compound, source, unit cell volume [Å³]
"Na2CO3 (α, Na2SO4(I) type, P63/mmc, Z = 2, high-temperature hexagonal phase)", experimental, 159.3
"Ru (hcp, P63/mmc, 2 atoms per cell)", experimental, 27.15
"CdTe (zincblende, F-43m, Z = 4, 300 K)", experimental, 272.6
"Yb2Sn2O7 (Fd-3m, 88 atoms per cell, powder)", experimental, 1086
"Cu2GeO4 (I41/amd, Z = 4, 50 K, neutron powder diffraction)", experimental, 293
"MnTi2O4 (spinel, Fd-3m, Z = 8, powder)", experimental, 636.1
"NaFe4Sb12 (skutterudite, Im-3, 34 atoms per cell)", experimental, 772.6
"ZrAl (Cmcm, 8 atoms per cell, polycrystal, X-ray powder films)", experimental, 156.3
"ThIrGe (TiNiSi-type orthorhombic, Pnma, 12 atoms per cell, 300 K, powder XRD)", experimental, 244.1
"PW (Pnma, Z = 4, diffraction)", experimental, 115.1
"ThB4 (tetragonal, P4/mbm, Z = 4)", experimental, 216.5
"VB2 (P6/mmm, 3 atoms per cell, 295 K, diffraction)", experimental, 23.78
"NpSb (NaCl type, Fm-3m, 8 atoms per cell)", experimental, 244.6
"H4C5SNClO3 (P21/c, 60 atoms per cell, 293 K, diffraction)", experimental, 665.4
"Er(OH)3 (P63/m, 14 atoms per cell)", experimental, 119
"Dy2Al3Si2 (C2/m, 14 atoms per cell, diffraction)", experimental, 262.9
"EuSe (Fm-3m, Z = 4, powder XRD)", experimental, 237.9
"NaNbO3 (R-3, hexagonal axes, 30 atoms per cell, time-of-flight powder neutron diffraction)", experimental, 386.9
"BaNd2PtO5 (P-4b2, 18 atoms per cell, diffraction)", experimental, 269.9
"CsGeI3 (R3m, hexagonal axes, Z = 3, 293 K, diffraction)", experimental, 641.9
"HfSiO4 (I41/amd, 24 atoms per cell, diffraction)", experimental, 257.6
"HoH2 (Fm-3m, Z = 4)", experimental, 137.8
"Cr5Al8 (D8_10 (Cr5Al8 type), R3m, hexagonal axes, Z = 6, hexagonal setting)", experimental, 1103
"Bi (A7, R-3m, hexagonal axes, 6 atoms per cell)", experimental, 209.9